Computed values

MgNa2SnTe4 (space group I-4)
functional: r2SCAN meta-GGA
remark: doubtful: it relaxed to a cell whose proportions differ from the given one's by over 8%
m_e*: 0.80 m_e

GaB3N2P2 (space group Cm), neutral P vacancy (next to 2 B), 32-atom cell
functional: rVV10
density of states within about 0.4 eV of the Fermi energy: 0.154 states/eV per atom

BaV10O15 (space group Cmce)
functional: r2SCAN+U
elastic stiffness C11: 289 GPa
elastic stiffness C12: 112 GPa
elastic stiffness C13: 125 GPa
elastic stiffness C22: 272 GPa
elastic stiffness C23: 126 GPa
elastic stiffness C33: 286 GPa

In1 Pb2 S6 U1 (space group #146)
functional: r2SCAN+rVV10
E_hull: 62 meV per atom
energy of cohesion: 4.29 eV atom⁻¹
ρ: 6.27 g/cm^3
SOC-corrected formation energy: -0.918 eV atom⁻¹

Co1 Ga1 Rh1 Ta1 (space group #216)
functional: r2SCAN meta-GGA
volume-specific absorption cross-section σ_abs/V of a small sphere in H₂O (400–700 nm): 6.8 μm²/μm³
volume-specific absorption cross-section σ_abs/V of a small sphere in H₂O (700–1350 nm): 2.2 μm²/μm³

K2EuGeSe5 (space group P21/c)
functional: PBE0
E_form: -1.2 eV atom⁻¹

CoGe2 (cobalt digermanide) (space group #140)
functional: PBEsol+DMFT at 600 K with a fixed double counting, paramagnetic
PM-state E_gap (DMFT): 0.0 eV
m*/m_band (DMFT): 1.27
Sommerfeld parameter γ per f.u. in dynamical mean-field theory (DMFT): 4.1 mJ/(mol K²)
maximum DMFT instantaneous local moment √⟨m_z²⟩: 1.38 μ_B
largest long-time local moment (z component, paramagnetic DMFT): 0.12 μ_B
experiment: CoGe2 (phase not stated): band gap 0 eV (metallic, no gap)

junction between In0.4375Al0.4375Ga0.125P0.625Sb0.375 and In0.125Al0.875P0.5625Sb0.4375 on InP(001)
functional: HSE06 with spin–orbit coupling
VBO (In0.4375Al0.4375Ga0.125P0.625Sb0.375 − In0.125Al0.875P0.5625Sb0.4375): 0.176 eV
theoretical band gap E_g of In0.4375Al0.4375Ga0.125P0.625Sb0.375: 1.451 eV
theoretical band gap E_g of In0.125Al0.875P0.5625Sb0.4375: 1.385 eV

Sr2PoO4 (space group Pbam)
functional: r2SCAN shifted to the HSE06 gap with spin–orbit coupling
static index of refraction (electronic only): 2.22
ε_inf: 4.95
index of refraction at 589 nm: 2.38
Δn (long-wavelength limit): 0.122
birefringence at 589 nm: 0.117
lowest photon energy with direct absorption coefficient α_dir ≥ 1 μm⁻¹: 2.52 eV

Ga1 Sc3 Zn2 (space group #123)
functional: r2SCAN meta-GGA
unscreened plasma energy of the conduction electrons: 3.69 eV
minimum principal-axis bare plasma energy ħω_p,min: 3.57 eV
energy of the lowest-lying plasmon: 13.69 eV
solar absorptivity of the opaque material: 47 %
VLT (10 nm film): 24 %
width of the energy range where the principal components of Re ε differ in sign: 0.00 eV

Ag1 Nb2 P1 S10 (space group #15)
functional: r2SCAN+rVV10 shifted to the HSE06 gap
theoretical excess of the optical onset over the energy gap: 0.24 eV
lowest photon energy with direct absorption coefficient α_dir ≥ 10 μm⁻¹: 3.12 eV
direct contribution to the absorption coefficient at 589 nm: 0.00 per μm
photovoltaic efficiency limit of a 0.5 μm film from direct optical transitions: 12.7 %

LaTaO4 (lanthanum tantalate) (space group #15)
functional: HSE06 hybrid DFT
ε_inf: 4.07
refr. index: 2.02
refractive index anisotropy (Δn): 0.092
below-gap reflectance: 0.114
electronic dipole polarizability: 10.0 Å³ per formula unit
experiment: LaTaO4 (monoclinic P21/c): electronic permittivity 4.63 (ceramic, 300 K, infrared reflectivity fit)

As3 Mo1 Ni3 (space group #186)
functional: r2SCAN+rVV10
cell volume per atom: 14 A^3/atom

Al6 Ga1 Zn1 (space group #123)
functional: r2SCAN meta-GGA
electric field gradient (EFG) V_zz at gallium nuclei: 0.23 ×10²¹ V/m²
asymmetry parameter of the electric field gradient at Ga: 0.00
unsigned quadrupole coupling constant (QCC) of Ga: 0.943 MHz
Ga NQR frequency ν_NQR (highest line): 0.471 MHz

ZnMoO4 (zinc molybdate) (space group #88)
functional: r2SCAN+rVV10
lowest optical phonon frequency at Γ (imaginary shown as negative): -45.43 cm-1

Ge4TeSe3 (space group R3m), F on Te's site, in the growth that favours it most
functional: r2SCAN+rVV10 with HSE06 band edges
remark: further charges may be stable
midgap formation energy: 1.17 eV

Cl1 Li2 Rb1 Se1 (space group #107)
functional: r2SCAN+rVV10
E_form: -1.7 eV atom⁻¹

Sn3O4 (tritin tetroxide) (space group #14)
functional: rev-vdW-DF2
m_e*: 0.58 m_e

As2 Cd1 Mg1 Rb2 (space group #115)
functional: r2SCAN meta-GGA
m_e*: 0.13 m_e

ordered Zn2Ga2.5Al0.5 (space group #2)
functional: r2SCAN meta-GGA
elastic stiffness C24: -15.4 GPa
elastic stiffness C25: -0.5 GPa
elastic stiffness C26: -13.6 GPa
elastic stiffness C34: -14.1 GPa
elastic stiffness C35: 15.9 GPa
elastic stiffness C36: -5.3 GPa

hexagonal strontium aluminate (space group #173)
functional: r2SCAN meta-GGA
static ε_r: 10

a-B0.51Si0.49OxNy (N/(N+O) = 0.3)
functional: r2SCAN+rVV10
remark: a learned potential made the glass
harmonic lattice specific heat C_V at 100 K: 0.252 J/g·K
harmonic lattice specific heat C_V at 150 K: 0.406 J/g·K
harmonic lattice specific heat C_V at 200 K: 0.546 J/g·K
harmonic lattice specific heat C_V at 250 K: 0.671 J/g·K
harmonic lattice specific heat C_V at 300 K: 0.780 J/g·K
harmonic lattice specific heat C_V at 400 K: 0.955 J/g·K

Ir1 Sn2 Ti6 (space group #189)
functional: r2SCAN meta-GGA
occupation n_5p per Sn atom: 3.2
E_F-referenced center of mass of the occupied Sn 5p partial DOS: -3.08 eV

Fe1 Ni2 (space group #62)
functional: r2SCAN meta-GGA
saturation magnetic polarisation J_s: 1.58 T
spin polarisation at the Fermi level: -52 %
experiment: Fe1 Ni2 (alloy, Fm-3m): saturation moment per atom 1.444 μB (2 K, SQUID)

Ba1 O8 P2 Si1 (space group #12), V_{Ba} defect
functional: r2SCAN with HSE06 band edges
ZPL (e⁻ capture at q = -1): 5.52 eV
relaxation energy E_rel (electron capture, initial charge -1): 1.38 eV
avg. phonon energy (e⁻ capture at q = -1): 88 meV
lower bound to the Huang-Rhys S factor for electron capture at a centre in charge state -1: 15.8
classical energy barrier to non-radiative electron capture by the defect in charge state -1: 3.08 eV
emission peak energy for radiative electron capture in charge state -1: 4.13 eV

β-calcium tetraborate, H_{i} defect
functional: DD-RSH-CAM
(-/+) level relative to the valence band maximum: 6.33 eV
(-/+) level's depth below the conduction band minimum: 4.71 eV

a-Si0.92Sr0.08O1.92
functional: r2SCAN+rVV10
remark: a learned potential made the glass; this method failed its lab check; its conductivities tend to be low
vibrational thermal conductivity at 600 K in the Allen–Feldman model: 1.07 W/(m K)

F3 K1 Mn1 O3 P1 (space group #14)
functional: HSE06 hybrid DFT
theoretical VBM–CBM gap: 3.3 eV

monoclinic gallium oxide, H_{i}-Fe_{Ga}
functional: PBE0
(+/2+) level relative to the valence band maximum: 0.69 eV
(0/+) level relative to the valence band maximum: 3.49 eV

Ag2 Br8 Np1 Pb1 (space group #2)
functional: r2SCAN+rVV10
electron effective mass at 13° from the normal to the bc plane: 9.7 m_e
electron effective mass at 22° from the b axis: 30 m_e

LaAlO3(110) (Pm-3m)/BAs(110) (F-43m) junction
functional: r2SCAN+rVV10 with HSE06 band edges
VBO (LaAlO3 − BAs): -3.61 eV
CBO (LaAlO3 − BAs): -0.49 eV

2H-tantalum diselenide (space group #194)
functional: r2SCAN+rVV10
mean on-site force constant Φ_ii of Ta: 236 N/m
mean on-site force constant Φ_ii of Se: 160 N/m